DFT results

Formula	Space group	Case	Theory	Remark	Result
K2TeCl4	I4/mmm, #139	-	BEEF-vdW	without LO-TO splitting	highest optical phonon frequency at Γ 243 cm^-1
Sn6Mg5Ca	Immm, #71	-	DFT (r2SCAN)	-	interband imaginary permittivity ε″ at 3 eV 14; interband imaginary permittivity ε″ at 5 eV 3.3
(101)-oriented MnRb3H5 surface	I4/mcm, #140	terminated by a half layer of H over H and Rb	DFT (r2SCAN)	-	surface energy per unit area 0.3 J/m^2
Ga2AuCuLa	Imm2, #44	-	DFT (r2SCAN)	-	EFG V_zz (La) 4.16 ×10²¹ V/m²; La quadrupolar asymmetry parameter η_Q 0.59; absolute value of the nuclear quadrupole coupling constant of lanthanum 20.7 MHz; highest La NQR frequency 4.27 MHz; EFG V_zz (Cu) 0.51 ×10²¹ V/m²
lithium iron nitride (Li3FeN2)	Ibam, #72	-	DFT (r2SCAN)	-	ΔE_f -0.6 eV per atom
Ti3O3N2	Cm, #8	O-on-N antisite defect (O_N), site 2a at 0.82 0 0.06	DD-RSH-CAM	further charges may be stable	(0/+) charge transition level above the VBM 2.75 eV
WV3Ta2	R-3m, #166	-	SevenNet-0 (machine-learned potential)	without LO-TO splitting	highest optical phonon frequency at Γ 182 cm^-1
HfHSeI	R3m, #160	-	r2SCAN+rVV10	-	V/N 21 Å^3/atom
Au2Pd3Ge	Cmmm, #65	-	DFT (r2SCAN)	-	calculated band gap with SOC 0.00 eV
Na2PbPuTe4	P2/m	-	r2SCAN+rVV10	-	V/N 33 Å^3/atom
Pd4AlHfCd2	P4/mmm, #123	1 + 1 superlattice	DFT (r2SCAN)	-	average DOS within approximately ±0.4 eV of the Fermi level 0.430 states/eV per atom
chromium phosphate (CrPO4)	P-1, #2	-	r2SCAN+U	-	m*_DOS (electrons) 10 m0; effective density of states in the conduction band at 300 K 8.5e+20 cm⁻³; gap to the next-higher conduction band in the same spin channel 0.00 eV; m_h* 11 m0; m*_DOS,h 9.3 m0; effective DOS N_v (T = 300 K) 7.1e+20 cm⁻³
C6H9NO6	Cc	-	r2SCAN+rVV10	-	G 8.4 GPa; Young's modulus of elasticity 22.5 GPa; Poisson's ratio σ 0.33; D_calc 1.75 g cm⁻³; bulk modulus B 21.5 GPa; universal anisotropic index 2.0
V2FeO4	I4_1/amd, #141	-	r2SCANh	-	calculated electronic band gap 1.2 eV
ScCo3Cs2F12	P-1, #2	-	r2SCAN+U	-	energy above the convex hull 0.0 meV per atom; D_calc 4.10 g cm⁻³
NiCu8Sr7O16	Cm, #8	-	r2SCAN+U	-	ΔE_f -1.8 eV per atom
wurtzite aluminum nitride	-	complex of Ge replacing Al and interstitial N (Ge_Al–N_i)	hybrid DFT (HSE06)	the host may rearrange around Ge_Al–N_i(-4); Ge_Al–N_i(-4) may not be converged	(4-/2-) charge transition level above the VBM 5.40 eV; (4-/2-) charge transition level below the CBM 0.20 eV
aluminum phosphate (AlPO4)	P6_222, #180	(10-10) facet, terminated by a half layer of AlP over 2 O, from the bulk band edges	hybrid DFT (HSE06)	-	CBM depth below vacuum 1.7 eV
tricalcium silicate (Ca3SiO5)	P4/ncc, #130	-	an estimate of Ce³⁺'s light (PBEsol ΔSCF and a learned potential's force constants, scaled to measurement)	-	estimated Ce³⁺ 5d→4f emission energy 2.83 eV
C18H10F2N2O4	P2_1/c, #14	at 2 GPa	HSE06+D3(BJ)	-	calculated electronic band gap 0.2 eV
(10-12)-oriented Al5C3N surface	P6_3/mmc, #194	terminated by a half layer of Al over Al, a half layer of N, C, a half layer of Al and Al, from the bulk band edges	DFT (r2SCAN)	-	CBM depth below vacuum 2.2 eV
FeMn	Cmmm, #65	-1.2% biaxial strain in the (010) plane	DFT (PBEsol)	doubtful	average DOS within approximately ±0.2 eV of the Fermi level 0.998 states/eV per atom; largest local magnetic moment (spin contribution) 1.365 Bohr magnetons; total energy per atom referenced to zero strain 3.252 meV per atom; mean biaxial stress (tension positive) -4.094 GPa
Pd7Fe	Fm-3m, #225	-	DFT (r2SCAN)	-	mean formation energy of a set of vacancies 1.27 eV
Sc2Ag2In	P4/mbm	-	DFT (r2SCAN)	-	V/N 21 Å^3/atom